First-principles data

## B3 magnesium selenide, pH: 7
a Pourbaix diagram (r2SCAN, with tabulated energies of ions and oxides) results
aqueous decomposition free energy ΔG_pbx at 1.23 V and pH 7: 3.54 eV atom⁻¹
dissolved plus gaseous atom fraction on an O- and H-free basis (pH = 7, E = 1.23 V): 100 %
volume of oxygen-bearing solid decomposition products relative to the original volume at 1.23 V and pH 7: 0.0